Task: estimate the r2SCAN meta-GGA result for La2Mg2Sn3 [C2/m].
Answer: mean Bader effective charge Q_B of La 1.45 e, mean Bader effective charge Q_B of Mg 1.45 e and mean Bader effective charge Q_B of Sn -1.93 e

Task: estimate the r2SCAN meta-GGA result for BaMg₂AgGe [I4mm].
Answer: resistivity ρ at 300 K 23.0 micro-ohm cm

Q: What does r2SCAN meta-GGA give for KCu2H3S2O10 [C2/m]?
A: The theoretical density is 3.44 g/cm^3, the signed distance to the hull of all other phases (positive above) is -12 meV atom⁻¹ and the E_coh per atom is 4.12 eV per atom.

Q: What does r2SCAN meta-GGA give for Sr₂Ga₂SiO₇ [P2₁] (remark: signs depend on the cell's orientation)?
A: The electro-optic coefficient r63 is 0.49 pm/V, the electro-optic coefficient r52 is 0.46 pm/V, the electro-optic coefficient r32 is -0.24 pm/V, the electro-optic coefficient r22 is -0.11 pm/V, the electro-optic coefficient r41 is -0.10 pm/V and the electro-optic coefficient r61 is -0.08 pm/V.

Task: estimate the r2SCAN+rVV10 result for Ag2HgSiTeSe3 [Cm].
Answer: effective hole mass parallel to b 0.36 mₑ, hole eff. mass (25° from bc-plane normal) 1.7 mₑ and hole effective mass at 25° from the c axis 2.3 mₑ

Q: What does optB88-vdW give for Ga₅N₂As₃ [I-4m2]?
A: The volume per atom is 18.4 A^3/atom.

Task: estimate the HSE06 hybrid DFT result for CsIBr₆ [R-3].
Answer: volume per atom 40.0 A^3/atom

As measured, CaF2 (Fm-3m) has a volume of 13.58 Å³/atom (diffraction).
Q: What does r2SCAN meta-GGA give for Ni2In-type calcium difluoride [P6₃/mmc]?
A: The volume per atom is 12.0 A^3/atom.

Task: estimate the r2SCAN meta-GGA result for Sc₂Pt₉Ga [P4/mmm].
Answer: ε_2^inter(0.5 eV) 35, ε_2^inter(0.75 eV) 39, ε_2^inter(1 eV) 38, ε_2^inter(1.25 eV) 29, ε_2^inter(1.5 eV) 21 and ε_2^inter(2 eV) 32

Task: estimate the DFT (PBEsol) result for HfTaW₂Si₂ [Fmm2].
Answer: enthalpy of formation -0.42 eV per atom

Q: What does DFT-LDA give for SnGe₂SeTe₂ [P3m1]?
A: The effective mass of electrons is 0.17 mₑ.

Task: estimate the r2SCAN meta-GGA result for LaTiO₃Br [C2/m].
Answer: computed energy gap 3.51 eV